Simulation summary

(010)-oriented zinc monoselenide surface (space group Pmmn), 18.4-Å-thick slab
functional: WC
surface IP: 5.57 eV
expt.: ZnSe (F-43m): surface ionisation energy = 6.82 eV (vacuum-cleaved surface)

Ca6Te2Se3 (space group C2/m)
functional: DFT-LDA
remark: doubtful: it includes the strain energy of another functional's geometry
ΔH_f: -1.68 eV per atom

intermetallic Hf3Mo2Pd (space group Cmmm)
functional: r2SCAN meta-GGA
N(E_F) with SOC: 1.01 per eV per atom

stibnite diantimony trisulfide (space group Pnma)
functional: HSE06 hybrid DFT
calculated E_g (direct): 1.97 eV
calculated E_gap with SO coupling: 1.77 eV
calculated lowest direct bandgap including spin-orbit interaction: 1.83 eV
expt.: smallest direct gap = 1.72 eV (single crystal, direct, optical absorption), band gap = 1.72 eV (stibnite)

aluminum orthotantalate (space group C2/m)
functional: r2SCAN meta-GGA
aluminum 3p occupation number per atom: 0.6
occupied Al 3p band center relative to the valence band maximum: -3.65 eV
tantalum 5d occupation number per atom: 2.3
occupied Ta 5d band center relative to the valence band maximum: -3.50 eV
oxygen 2p occupation number per atom: 5.0
occupied O 2p band center relative to the valence band maximum: -2.33 eV

Cu2CdSiTe2S2 (space group C2)
functional: r2SCAN meta-GGA
size of the S NMR quadrupolar coupling C_Q: 15.8 MHz
position of the highest-frequency peak in the sulfur NQR spectrum: 8.04 MHz

MnFeTi(PO4)3 (space group R3c)
functional: HSE06 hybrid DFT
size of the largest magnetic moment inside any manganese atomic sphere: 4.34 μB
size of the largest magnetic moment inside any iron atomic sphere: 4.04 μB

KMgAsO4 (space group P6_3)
functional: r2SCAN meta-GGA
magnetic moment per atom: 0.00 μB/atom

Mn2Fe21B6 (space group Fm-3m)
functional: r2SCAN meta-GGA
density ρ: 7.35 g/cm^3

rock-salt YSb (space group Fm-3m)
functional: the RPA on formation and cohesion (on r2SCAN's orbitals)
RPA cohesive energy: 4.93 eV per atom
RPA formation energy: -1.42 eV per atom
expt.: cohesive energy = 911 kJ/mol (heats of formation), formation enthalpy = -53 kcal/mol, or -1.15 eV/atom (NaCl type)

NbAl (space group P63/mmc)
functional: HSE06 hybrid DFT
calculated electronic band gap: 0.00 eV

Cu2B2SeS3 (space group C2), electrons
functional: r2SCAN with spin–orbit coupling
thermopower at 300 K for a doping level of 1e+18 cm⁻³: -398 μV K⁻¹
thermopower at 300 K for a doping level of 1e+19 cm⁻³: -210 μV K⁻¹
thermopower at 300 K for a doping level of 1e+20 cm⁻³: -91 μV K⁻¹
thermopower at 300 K for a doping level of 1e+21 cm⁻³: -37 μV K⁻¹

(11-20)-oriented CdGa4P4S surface (space group R3m), top layer CdGa4P4S, then CdGa4P4S
functional: r2SCAN meta-GGA
surface LUMO depth below the bulk conduction band minimum: 0.40 eV
scalar surface stress ½ Tr f (positive if tensile): 0.6 N/m

intermetallic PdAgSn4 (space group P4/mmm)
functional: MACE-MPA-0 (machine-learned potential)
elastic stiffness c44: 14.17 GPa
isotropic Poisson ratio (VRH): 0.373
polycrystalline longitudinal elastic wave velocity v_l: 3.356 km/s
transverse acoustic velocity v_T in polycrystalline form: 1.512 km/s
Debye temperature from elastic constants: 173.4 K

Ni0.625Zn0.375TiO3 (space group R-3), random alloy
functional: r2SCAN+U
density ρ: 5.11 g/cm^3
relative excess volume V^E/V_Vegard: 0.0 %

LuHOSe (space group P2_1/m)
functional: EV93
orientationally averaged electronic relative permittivity ε_r,∞: 5.213
zero-frequency electronic refractive index (directional average): 2.283

Ag2B2SeS3 (space group P1)
functional: r2SCAN meta-GGA
mean Se–neighbor distance (2 nearest neighbors): 2.079 Å

Sr(SCN)2 (space group C2/c)
functional: r2SCAN meta-GGA
root-mean-square displacement of Sr along one axis at 0 K: 0.047 Å
root-mean-square displacement of C along one axis at 0 K: 0.067 Å
root-mean-square displacement of N along one axis at 0 K: 0.074 Å
root-mean-square displacement of S along one axis at 0 K: 0.069 Å

intermetallic Zr3Fe2Cu (space group P4/mmm)
functional: r2SCAN meta-GGA
density ρ: 7.38 g/cm^3

RbBeGaBr4 (rubidium beryllium gallium bromide) (space group P2_1/m)
functional: r2SCAN+rVV10
distance to the convex hull: 47 meV/atom
E_coh: 3.19 eV per atom
density ρ: 3.93 g/cm^3

KRuO4 (space group I41/a)
functional: r2SCAN meta-GGA
valence-band hole effective mass within the ab plane: 16 m₀

BaRh2Zn3 (space group P6/mmm)
functional: r2SCAN meta-GGA
ΔH_f: -0.39 eV per atom

copper monoxide (space group P4_2/mmc)
functional: DFT (PBEsol)
volume per atom: 10.7 Å³ per atom
expt.: CuO (C2/c): volume = 9.85 Å³/atom (diffraction)

CsLu7Se11 (space group Cmce)
functional: r2SCANh
calculated electronic band gap: 2.46 eV

Li3SnSiO4(BO3) (space group P2_1/m)
functional: r2SCAN meta-GGA
electron effective mass along [010]: 0.48 m₀
electron effective mass along an axis tilted 7 degrees from [10−1]: 0.62 m₀
conduction-band effective mass 23° off the bc-plane normal: 0.66 m₀

hexagonal titanium diboride
functional: revPBE+D3
orientation-averaged shear modulus G: 289 GPa
Young's modulus (isotropic average): 642 GPa
Poisson coefficient ν in the isotropic approximation: 0.111
elastic stiffness c11: 710 GPa
elastic stiffness c12: 65.3 GPa
elastic stiffness c13: 114 GPa
expt.: shear modulus = 237 GPa (ceramic), Young's modulus = 550 GPa (ceramic, hot-pressed), Poisson's ratio = 0.11 (ceramic, hot pressed), C11 = 690 GPa (single crystal), C12 = 56.5 GPa (single crystal, 300 K, rectangular parallelepiped resonance), C13 = 101 GPa (hexagonal)

Sr3CoRuO6 (space group C2/c), at 600 K
functional: r2SCAN+U
lattice heat conductivity: 1.8 W m-1 K-1
isotope-pure lattice thermal conductivity (LTC): 1.8 W m-1 K-1
phonon thermal conductivity κ_ph in grains of size 100 nm: 1.6 W m-1 K-1
lattice thermal diffusivity α_L: 0.61 mm²/s
C_V per unit volume: 2.91 MJ/(m³ K)
C_v-weighted anharmonic phonon linewidth as % of frequency: 6.8

intermetallic Ta3Mo5 (space group R-3m)
functional: r2SCAN meta-GGA
compression modulus: 250 GPa

rubidium tetrathiotungstate (space group Pnma)
functional: r2SCAN+rVV10
highest phonon frequency ω_max: 499 cm⁻¹
maximum longitudinal phonon frequency at the Gamma point: 499 cm⁻¹
average phonon frequency: 174 cm⁻¹
Debye temperature Θ_D based on the mean phonon frequency ⟨ω⟩: 334 K
largest phonon band gap: 259 cm⁻¹
vibrational energy at 0 K: 32.4 meV/atom

Al2CS (space group I-42d), absolute temperature 600 K
functional: r2SCAN meta-GGA
lattice thermal conductivity κ_L in the a direction: 27 W m-1 K-1
κ_L along b: 27 W m-1 K-1
lattice thermal conductivity along [001]: 30 W m-1 K-1

Cs2ScAlTe4 (cesium scandium aluminum telluride) (space group C2)
functional: r2SCAN meta-GGA
wavenumber of the lowest-lying optical phonon at the Brillouin zone centre (negative if imaginary): 24.01 cm⁻¹
orientationally averaged electronic relative permittivity ε_r,∞: 4.326
zero-frequency electronic refractive index (directional average): 2.080

intermetallic Mg2Pd4Ag3 (space group C2/m)
functional: r2SCAN meta-GGA
palladium 4d occupation number per atom: 9.6
Pd 4d-band center vs. E_F (occupied states): -2.52 eV
silver 4d occupation number per atom: 9.9
Ag 4d-band center vs. E_F (occupied states): -4.87 eV